First-principles data

Calculations on Fddd TiGe2(111) on P63/mmc MoTe2(0001) with r2SCAN+rVV10 with HSE06 band edges (remark: this method failed a lab check: a barrier's change between two metals on one substrate) yield an n-type Schottky barrier height of 0.48 eV and a p-type Schottky barrier height of 0.73 eV.
Calculations on ScPd2Zn3 (space group P6/mmm) with LAK yield a ΔHf of -0.51 eV atom⁻¹.
Calculations on ScNbSi (space group I4/mmm) with r2SCAN yield a ΔHf of -0.67 eV atom⁻¹.
With r2SCAN+rVV10, we obtain for La4Bi3Te (space group I4/mmm) a shear modulus μ of 31 GPa and an elastic modulus (E) of 79 GPa.
With r2SCAN + SOC, we obtain for orthorhombic Sb2Se3 (space group Pnma) (remark: The undoped crystal's own electrons and holes change the coefficient by 10 μV/K or more up to 10¹⁸ per cm³ at 900 K, and the second set's often at heavier doping and lower temperature too. Those values hang on the gap, and on giving electrons and holes the same relaxation time. r2SCAN usually makes a gap too narrow. HSE06 gives these bands a gap of 1.31 eV) an intrinsic Sbb(600 K) of -658 μV K⁻¹, an intrinsic Sbb(900 K) of -440 μV K⁻¹, a Sc (undoped, 600 K) of 98 μV K⁻¹ and a Sc (undoped, 900 K) of 33 μV K⁻¹.
Calculations on the AlGaN2(0001)/Y2In interface with r2SCAN yield an interface energy per unit area of 0.39 J m⁻².
Calculations on Ba3Zn8 (space group Immm) with r2SCAN yield a reflectance at 450 nm of 52 %, a reflectance at 550 nm of 68 %, a reflectance at 633 nm of 68 % and a reflectance at 650 nm of 69 %.
With r2SCAN, we obtain for KAc2AlO5 (space group I4/mcm) an energy offset between the first and second valence bands of 0.00 eV.
Calculations on Ir(001)/Sb2O3(100) (valentinite type) with r2SCAN+rVV10 with HSE06 band edges yield an n-type Schottky barrier height of 1.79 eV.
In experiments on MoB2 (P6/mmm), the volume is 8.14 Å³/atom (diffraction). With HSE12s, we obtain for β-molybdenum diboride (space group R-3m) a mean atomic volume of 8.9 Å^3/atom.
With r2SCAN, we obtain for SrFeN2 (space group P-1) an elastic constant C11 of 136 GPa, an elastic constant C12 of 47.8 GPa, an elastic constant C13 of 55.3 GPa, an elastic constant C22 of 138 GPa, an elastic constant C23 of 77.2 GPa and an elastic constant C33 of 189 GPa.
With r2SCAN + SOC, we obtain for Lu(OH)Se (space group P21/m) a r2SCAN band gap with spin-orbit coupling of 2.55 eV.
Calculations on the point defect O_{i} in δ′-strontium metasilicate (in the growth that favours it most) with r2SCAN with HSE06 band edges (remark: further charges may be stable) yield a formation energy in the 0 charge state with the Fermi level at the valence band maximum of 2.54 eV, a formation energy in the -1 charge state with the Fermi level at the valence band maximum of 5.30 eV and a formation energy in the -2 charge state with the Fermi level at the valence band maximum of 8.45 eV.
Calculations on the point defect Cu_{i} in beryllium telluride (BeTe) (space group F-43m) with r2SCAN with HSE06 band edges (remark: further charges may be stable) yield a number of unpaired electrons in the +1 charge state of 0.00 and a number of unpaired electrons in the 0 charge state of 1.
With r2SCAN with HSE06 band edges, we obtain for Ba vacancy in BaIn2O4 (space group P21/m) a ZPL position for electron capture by a center of charge -1 of 2.58 eV, a dFC (electron capture, initial charge state -1) of 0.96 eV, a ⟨ħω⟩ (e⁻ capture, initial q = -1) of 42 meV, a lower-bound estimate of the Huang–Rhys parameter S for electron trapping in charge state -1 of 23.0, a classical ΔEb for nonradiative electron capture at charge -1 of 0.68 eV and a PL band maximum ħω_max for radiative capture of a CBM electron in charge state -1 of 1.62 eV.
With PBEsol, we obtain for an isolated sheet of NpSO5 (+3.6% biaxial strain in its plane) (remark: doubtful) a computed energy band gap of 0.00 eV.
With r2SCAN with HSE06 band edges, we obtain for the point defect C_{Si} in silicon carbide (SiC) (space group P3m1) (site 1b at 1/3 2/3 0.6, in the growth that favours it most) a formation energy (EF = Eg/2) of 3.28 eV.
Calculations on CoRhPt2 (space group P4mm) with r2SCAN yield an electric field gradient Vzz at Co of 3.05 ×10²¹ V/m², an asymmetry parameter of the electric field gradient at Co of 0.00, a magnitude of the Co quadrupole coupling constant of 30.9 MHz, a highest NQR transition frequency for Co of 6.63 MHz and an asymmetry parameter of the electric field gradient at Rh of 0.00.
Calculations on hexagonal Co(0001)/rhombohedral MgTiO3(0001) with r2SCAN+rVV10 with HSE06 band edges (remark: this method failed a lab check: a barrier's change between two metals on one substrate) yield an n-type Schottky barrier height of 1.95 eV and a p-type Schottky barrier height of 3.31 eV.
Calculations on the point defect F_{O} in CaBi2O4 (space group C2/m) (site 4i at 0.37 0 0.04, in the growth that favours it most) with r2SCAN with HSE06 band edges (remark: further charges may be stable) yield a formation energy in the +1 charge state with the Fermi level at the valence band maximum of -1.63 eV and a formation energy in the -1 charge state with the Fermi level at the valence band maximum of 4.29 eV.
With r2SCAN+U+rVV10, we obtain for TiBrCl2 (space group Amm2) a hull distance of 31 meV per atom and a density ρ of 3.14 g/cm3.
With PBEsol, we obtain for a (100) slab of KMnTe2 (space group I-4m2) (10.7 Å film) a surface energy σ of 0.39 J m⁻².
With HSE06, we obtain for Cu4Ge2Se3S3 (space group Pmm2) (Pmm2 order with 50% unlike pairs) (remark: doubtful: it includes the strain energy of another functional's geometry) an energy relative to the Pmm2 ordering with 56% unlike pairs of 106.9 meV per atom.
Calculations on Mn3CoAl4 (space group P4/mmm) with r2SCAN (remark: metallic, and in good metals electrons carry most of the heat) yield a Pugh's ductility index (B/G) of 1.14, a longitudinal wave velocity of 6.47 km s⁻¹, a shear wave velocity of 4.11 km s⁻¹, an average speed of sound of 4.52 km s⁻¹, a characteristic Debye temperature Θ of 570 K and a κ_min of 1.5 W m⁻¹ K⁻¹.